Values from experiment

- PtMnSb (C1b, F-43m, Z = 4, slowly cooled from 850 C, ordered): volume of the conventional unit cell (experimental) 238.4 Å³
- GaSe (hexagonal, P63/mmc, 8 atoms per cell): volume of the conventional unit cell (experimental) 194.6 Å³
- LiNbO3 (ferroelectric, R3c, Z = 6, single crystal, hexagonal axes): volume of the conventional unit cell (experimental) 318.4 Å³
- Au2O3 (Fdd2, Z = 8, diffraction): volume of the conventional unit cell (experimental) 517.9 Å³
- V3B2 (D5a, tetragonal, P4/mbm, Z = 2): volume of the conventional unit cell (experimental) 100.1 Å³
- V5Ge3 (W5Si3 type, I4/mcm, 32 atoms per cell): volume of the conventional unit cell (experimental) 440.5 Å³
- SrBeH4O4 (I41/acd, Z = 16, 293 K, diffraction): volume of the conventional unit cell (experimental) 1566 Å³
- B5W2 (R-3m, hexagonal axes, 21 atoms per cell, diffraction): volume of the conventional unit cell (experimental) 164.3 Å³